compound & space group & case & functional & remark & result & experiment \\
\hline
PbTi2O5 & Pmmn & - & r2SCAN meta-GGA & - & K0 54 GPa & - \\
LaTiP2 & R-3m & - & r2SCAN meta-GGA & - & density of states at the Fermi level 0.56 per eV per atom & - \\
rhombohedral Bi3Sb4 & R-3m & - & r2SCAN+D4 & - & E_f 0.1 eV per atom & - \\
cubic La2ZnAl & Fm-3m & - & r2SCAN meta-GGA & - & wavelength of the dip in reflectivity 650 nm; minimum reflectance of the dip 58 % & - \\
monoclinic WMo3N4 & C2/m & -2% [001] uniaxial strain & r2SCAN meta-GGA & - & a-axis length 12.43 angstrom; b-axis length 2.867 angstrom; cell parameter along the c axis 4.851 angstrom; crystal density 11.01 g cm⁻³; ⟨dNN⟩ 2.158 angstrom; min. N–1NN distance 2.151 angstrom & - \\
Sb2SnTeSe4 & P1 & - & DFT (PBEsol) & - & theoretical energy band gap 0.9 eV & - \\
rhombohedral K7PbBi2B15O30 & R32 & - & r2SCANh & - & volume per atom 14 Å3/atom & volume 13.91 Å³/atom (296 K, diffraction) \\
melt-quenched amorphous germanium-antimony-tellurium (22 at.% Ge, 29 at.% Sb and 49 at.% Te) & - & - & r2SCAN+rVV10 & a learned potential made the glass & mass per unit volume 5.775 g cm⁻³; tensile modulus 26.606 GPa; average coordination number 2.867; mean nearest-neighbour bond distance 2.805 angstrom; formation energy 0.042 eV per atom & - \\
monoclinic Au7Zn3 & C2/m & - & r2SCAN meta-GGA & - & Re(ε) at 633 nm -13; Im(ε) at 633 nm 7.6 & - \\
tetragonal Na2Fe2OSe2 & I4/mmm & - & r2SCAN meta-GGA & - & EFG Vzz (O) -5.56 ×10²¹ V/m²; quadrupole asymmetry parameter for oxygen 0.07; modulus of the oxygen nuclear quadrupole coupling e²Qq/h 3.44 MHz; highest nuclear quadrupole resonance frequency of oxygen 1.03 MHz; EFG Vzz (Se) 2.72 ×10²¹ V/m²; quadrupole asymmetry parameter for selenium 0.01 & - \\
La2YO3 & P-3m1 & - & r2SCAN meta-GGA & - & a-axis resistivity at 300 K 50 μΩ·cm; electrical resistivity along the c axis at 300 K 49 μΩ·cm & - \\
Pmc21 InGaN2(100) [wurtzite (11-20)] on R-3m Ba3Nb2O8(0001) & - & - & r2SCAN+rVV10 with HSE06 band edges & - & valence band offset of the film with respect to the substrate 2.76 eV; conduction band offset of the film with respect to the substrate -1.83 eV & - \\
triclinic Se2S & P1 & (001)-plane biaxial strain: -2.4% & N12-SX & - & electron band mass 0.46 m_0 & - \\
triclinic Li4TcO4 & P-1 & - & HSE06 hybrid DFT & - & theoretical energy band gap 3.2 eV & - \\
hexagonal Dy3AgGeS7 & P6_3 & point defect V_Ag, defect formation energy minimized over growth conditions & r2SCAN with HSE06 band edges & - & energy of defect formation with the Fermi level at the gap centre -0.42 eV & - \\
tetragonal ZrTiAg4 & P4/mmm & - & r2SCAN meta-GGA & - & number of electrons in occupied 4d states per Zr atom 3.2; centre of gravity of the occupied Zr 4d states with respect to the Fermi energy -2.18 eV; number of electrons in occupied 3d states per Ti atom 2.9; centre of gravity of the occupied Ti 3d states with respect to the Fermi energy -1.61 eV; number of electrons in occupied 4d states per Ag atom 9.7; centre of gravity of the occupied Ag 4d states with respect to the Fermi energy -5.49 eV & - \\